As measured, C16H4Cl4N4 (P-1) at ambient pressure has a volume of 12.89 Å³/atom (296 K, diffraction). r²SCAN+D3(BJ) predicts that C16H4Cl4N4 (space group P-1) (at 1.5 GPa) has a cell volume per atom of 11.4 A^3/atom.
Measurements on PbZrO3 (Pbam) find a volume of 14.27 Å³/atom (100 K, diffraction). r²SCAN+rVV10 gives PbZrO3 (space group R-3) a cell volume per atom of 16.4 A^3/atom.
r²SCAN+rVV10 gives C11H13ClF3N3O4S3 (space group Cc) a cell volume per atom of 10.8 A^3/atom.
PBEsol predicts that MgBeZn2O4 (space group #121) has a cell volume per atom of 10.3 A^3/atom.
r2SCAN gives Fr2LiRh3F12 (space group #166) a cell volume per atom of 15.7 A^3/atom.
r2SCAN gives Na2CeInS4 (space group #10) a cell volume per atom of 23.0 A^3/atom.
HSE06 gives Ba3AlN3 (space group #2) a cell volume per atom of 20.2 A^3/atom.
r2SCAN predicts that Cd3IrO6 (space group R-3) has a cell volume per atom of 13.3 A^3/atom.